Simulation summary

SiS2 (Pnnm)
functional: PET-MAD-S 1.6 (machine-learned potential)
remark: without LO-TO splitting
highest-frequency Γ mode without LO–TO splitting: 543 1/cm
experiment: SiS2 (bulk chain structure of edge-sharing tetrahedra, Ibam): highest zone-centre phonon 630 cm⁻¹ (Raman)

Pt2Si (I4/mmm)
functional: DFT-HSE06
remark: without LO-TO splitting
highest-frequency Γ mode without LO–TO splitting: 333 1/cm

cubic Na2PtH6 (Fm-3m, No. 225)
functional: DFT-r2SCAN
remark: without LO-TO splitting
highest-frequency Γ mode without LO–TO splitting: 2169 1/cm

CaO
functional: DFT-r2SCAN
remark: without LO-TO splitting
highest-frequency Γ mode without LO–TO splitting: 292 1/cm
experiment: highest zone-centre phonon 311 cm⁻¹

RhPt2 (P-3m1)
functional: DFT-PBEsol
remark: without LO-TO splitting
highest-frequency Γ mode without LO–TO splitting: 212 1/cm

CaAsH (P21/m)
functional: PBEsol+SOC
remark: without LO-TO splitting
highest-frequency Γ mode without LO–TO splitting: 1837 1/cm

rhombohedral TlSnCl3 (R-3, No. 148)
functional: r2SCAN+rVV10
remark: without LO-TO splitting
highest-frequency Γ mode without LO–TO splitting: 256 1/cm

tetragonal Ti2PdPtZn2In2 (P-4m2, No. 115)
functional: PET-OMat-S (machine-learned potential)
remark: without LO-TO splitting
highest-frequency Γ mode without LO–TO splitting: 223 1/cm